Simulation summary

Calculations on paramontroseite vanadium(IV) oxide (VO2) ((001) in-plane biaxial strain of -2%) with PBEsol+DMFT yield an electronic heat capacity coefficient γ of 27.324 mJ/(mol K²).
Calculations on rhombohedral VZrHfSe6 [R3] with PBEsol+DMFT yield an electronic heat capacity coefficient γ of 50.913 mJ/(mol K²).
Calculations on tetragonal MoZrSi6 [P4/mmm] with PBEsol+DMFT yield an electronic heat capacity coefficient γ of 16.664 mJ/(mol K²).
With PBEsol+DMFT, we obtain for Ir2CoNiAl4 [P4mm] an electronic heat capacity coefficient γ of 16.920 mJ/(mol K²).
With PBEsol+DMFT, we obtain for rhombohedral Pd3TeSe5 [R3] an electronic heat capacity coefficient γ of 9.153 mJ/(mol K²).
With PBEsol+DMFT, we obtain for orthorhombic W12MoNb2Ta [Fmmm] (remark: doubtful: the k-mesh, or the interpolation on it, may be too coarse) an electronic heat capacity coefficient γ of 15.02 mJ/(mol K²).
With PBEsol+DMFT, we obtain for orthorhombic PtRuW2 [Pmmm] an electronic heat capacity coefficient γ of 5.040 mJ/(mol K²).
Calculations on orthorhombic CuPdPtCo2Si [Pmm2] (SL with (m, n) = (1, 1)) with PBEsol+DMFT yield an electronic heat capacity coefficient γ of 50.220 mJ/(mol K²).
With PBEsol+DMFT, we obtain for LuNiZn4 [F-43m] (on the lattice of LuRuZn4) an electronic heat capacity coefficient γ of 9.570 mJ/(mol K²).
Calculations on monoclinic ScAsRu2O6 [C2/m] with PBEsol+DMFT yield an electronic heat capacity coefficient γ of 24.13 mJ/(mol K²).
With PBEsol+DMFT, we obtain for trigonal TiWSSe2Te [P3m1] an electronic heat capacity coefficient γ of 3.120 mJ/(mol K²).
With PBEsol+DMFT, we obtain for cubic CdNi7 [Fm-3m] an electronic heat capacity coefficient γ of 121.76 mJ/(mol K²).
Calculations on W3Ti [Pm-3n] with PBEsol+DMFT yield an electronic heat capacity coefficient γ of 12.048 mJ/(mol K²).
With PBEsol+DMFT, we obtain for cubic Fe7Zr4Ge6 [Im-3m] ((001) in-plane biaxial strain of +1.5%) an electronic heat capacity coefficient γ of 165.09 mJ/(mol K²).
With PBEsol+DMFT, we obtain for tetragonal PtRh [P4/mmm] an electronic heat capacity coefficient γ of 9.454 mJ/(mol K²).
Calculations on tetragonal Zn2Au3Mo [P4/mmm] with PBEsol+DMFT yield an electronic heat capacity coefficient γ of 7.038 mJ/(mol K²).
With PBEsol+DMFT, we obtain for orthorhombic CoRu5 [Cmmm] an electronic heat capacity coefficient γ of 20.490 mJ/(mol K²).
Calculations on tetragonal GaRhHf2 [P4/mmm] with PBEsol+DMFT yield an electronic heat capacity coefficient γ of 7.952 mJ/(mol K²).
Calculations on In2FeRuGa2 [Amm2] with PBEsol+DMFT yield an electronic heat capacity coefficient γ of 24.828 mJ/(mol K²).
With PBEsol+DMFT, we obtain for tetragonal Ni4Ti [I4/m] an electronic heat capacity coefficient γ of 24.150 mJ/(mol K²).
With PBEsol+DMFT, we obtain for tetragonal Co3NiHf8 [P4/mmm] ((001) in-plane biaxial strain of +2.25%) an electronic heat capacity coefficient γ of 46.85 mJ/(mol K²).
Calculations on orthorhombic CuNi [Amm2] (in the RhCu lattice) with PBEsol+DMFT yield an electronic heat capacity coefficient γ of 16.408 mJ/(mol K²).
Calculations on monoclinic Mo2TaN [C2/m] with PBEsol+DMFT yield an electronic heat capacity coefficient γ of 5.488 mJ/(mol K²).
With PBEsol+DMFT, we obtain for LaNi2P2 [I4/mmm] (at 5 GPa) an electronic heat capacity coefficient γ of 4.630 mJ/(mol K²). When LaNi2P2 (I4/mmm) is measured, the Sommerfeld coefficient is 7.4 mJ/(mol K²) (at low temperatures, from the heat capacity, on a polycrystal).